DFT results

Within DFT-PBEsol, CuAl2-type AgIn$_{2}$ (under 4 GPa pressure) is found to have a volume of 20.7 Å³/atom. When AgIn2 (I4/mcm) at ambient pressure is measured, the volume is 22.17 Å³/atom (diffraction).